First-principles data

formula, space group, case, theory, average volume per atom [A^3/atom], measured
O16 Po7 Pt1, C2, -, r2SCAN, 14.0, -
H1 K1 O5 Si2, Pnma, -, r2SCAN, 13.4, -
ordered Hg0.5Zn0.5Se0.75Te0.25, Cm, -1.2% biaxial strain in the (001) plane, PET-MAD-S 1.6 (machine-learned potential), 27.2, -
intermetallic Ba2Ni2Ga, R-3m, -, r2SCAN+rVV10, 28.0, -
Cd1 Cs2 Ge1 Te4, I-42m, -, r2SCAN+D3(BJ), 38.1, -
titanium vanadium carbide TiVC2, R-3m, -, r2SCAN, 9.5, -
thallium copper hafnium selenide Tl2Cu2HfSe4, C2/m, -, PBEsol, 22.4, -
calcium cadmium nitride Ca2CdN2, I4/mmm, -, r2SCAN, 17.1, -
strontium indium oxide SrIn2O4, P63, -, r2SCANh, 16.8, SrIn2O4 (Pnma): volume = 13.10 Å³/atom (diffraction)
CuAu14Al, Amm2, -, r2SCAN, 17.1, -
C15H13BrN2, P-1, -, r2SCAN+rVV10, 9.8, -
MnFeHfSn2, I-4m2, -, HSE06, 19.7, -
SrRhIrGe2, I-4m2, -, PET-OMat-S (machine-learned potential), 19.5, -
magnesium ruthenium silicide MgRuSi4, I4/mcm, -, r2SCAN, 15.5, -
strontium gallium aluminum sulfide SrGaAlS4, P4/nbm, -, PBEsol, 22.7, -
S1 Se5 Zr3, P3m1, -, rVV10, 25.6, -
intermetallic Sc2CuSn, P4/mmm, -, optPBE-vdW, 20.1, -
calcium platinum copper silicide CaPtCuSi2, I-4m2, -, PBEsol, 16.5, -
ordered Ba0.5Sr0.5GeSe2, P2/m, -, r2SCAN, 28.1, -
lithium strontium copper fluoride LiSrCuF6, P312, +2.25% uniaxial strain along [1-100], r2SCAN, 13.2, -
zinc selenide ZnSe, P63/mmc, -, PET-MAD-S 1.6 (machine-learned potential), 22.6, ZnSe (F-43m): volume = 22.76 Å³/atom (diffraction)
cesium zirconium antimonide Cs2ZrSb2, Ibam, -, r2SCAN+rVV10, 46.7, -
potassium copper uranium sulfide K2Cu2US4, C2/m, -, r2SCAN, 22.4, -
potassium silver carbide KAgC2, P4/mmm, -2.25% biaxial strain in the (110) plane, PBEsol, 22.5, -